InGeF6 [R-3]; r2SCAN+rVV10; computed least direct gap 2.39 eV
ordered Na0.5Li2.5Sn2 [R3m]; r²SCAN; share of sunlight that a flat surface absorbs 50 %; plasmonic quality −ε1/ε2 at 555 nm 0.00; reflectance at 555 nm 43 %; transmittance of daylight through a film 10 nm thick 28 %; contrast of the reflectance between polarisations at 555 nm 18 points; ratio of the second-greatest to the greatest of the three principal plasma energies 1
rock-salt ZrC [Fm-3m]; LDA; density of states within about 0.2 eV of the Fermi level 0.151 states/eV per atom; mean Fermi velocity 5.613 10⁵ m/s
Ba4Fe2Po2O11 [Cm]; r²SCAN; energy of formation -2.10 eV/atom
Na3Li2IO6 [C2/m]; r²SCAN (remark: without LO-TO splitting); top optical phonon 674 cm-1
SrGaGeH [P3m1]; HSE06@PBE; computed smallest direct gap 1.168 eV
YbBeO2 [P21/c]; r²SCAN; net moment 0.00 μB/atom
SiTaC2 [R-3m]; r²SCAN; density of states within about 0.2 eV of the Fermi level 0.244 states/eV per atom; mean Fermi velocity 6.951 10⁵ m/s; Drude plasma energy (mean over directions) 5.856 eV; Drude plasma energy (in the basal plane) 5.593 eV; Drude plasma energy (along c) 6.348 eV; resistivity times mean free path, ρλ (mean over directions) 10.78 10⁻¹⁶ Ω m²
ScTaIr2 [I4/mmm]; GGA-PBE; volume 16.5 Å³/atom
BaHPO4·H2O [P21]; r2SCAN+rVV10; density 3.45 g/cm³; cohesive energy 4.86 eV/atom
alpha-gallium; MACE-MPA-0 (machine-learned potential); volume 20.2 Å³/atom; vs observed: volume 19.59 Å³/atom (diffraction)
wurtzite InN [P63mc], (11-20) surface, 5.3 Å film; GGA-PBEsol; computed band gap 0.40 eV; vs observed: bulk InN (wurtzite, P63mc): band gap 0.7 eV (298 K, approximate)
trigonal platinum dibismuthide [P31m]; r2SCAN+rVV10; density 13.05 g/cm³; energy above competing phases 51 meV/atom; cohesive energy 3.96 eV/atom; states at Fermi level 0.303 per eV per atom; vs observed: PtBi2 (pyrite, Pa-3): density 13.526 g/cm³ (298 K)
RbAlCl4 [Fddd]; LDA; depth of absorption at 30.4 nm by TDDFT 145.3 nm; depth of absorption at 58.4 nm by TDDFT 13.0 nm; reflectance at 30.4 nm by TDDFT 0.29 %; reflectance at 58.4 nm by TDDFT 5.3 %; depth of absorption at 30.4 nm over that at 58.4 nm 11.2
purple plague [Fm-3m], on the lattice of AuIn2; PW91; computed band gap 0.00 eV
Sc6OsTe2 [P-62m]; r²SCAN; volume 22.2 Å³/atom; vs observed: volume 21.63 Å³/atom (diffraction)